zinc-blende ZnS was studied in PBEsol, where its shear modulus (Hill average) equals 34.52 GPa, its Young's modulus (Hill average) equals 90.41 GPa, its elastic constant C11 equals 106.7 GPa, its elastic constant C12 equals 65.34 GPa, its elastic constant C44 equals 48.63 GPa and its highest zone-centre vibration of the computed cell equals 323.2 cm⁻¹. In the lab, it shows a shear modulus of 30.9 GPa (isotropic average of measured elastic constants), a Young's modulus of 75 GPa (zincblende), a C11 of 104.6 GPa (single crystal, 300 K), a C12 of 65.34 GPa (cubic, single crystal, 298 K) and a C44 of 46.13 GPa (β, single crystal).